Calculated properties

Compound	Space group	Case	Functional	Calculated band gap [eV]	expt.
KYS₂	P3̄m1, #164	with the lattice vectors of KBiS₂	DFT (r2SCAN)	2.96	KYS2 (R-3m): band gap = 4.01 eV (doped, band edge in photoluminescence excitation)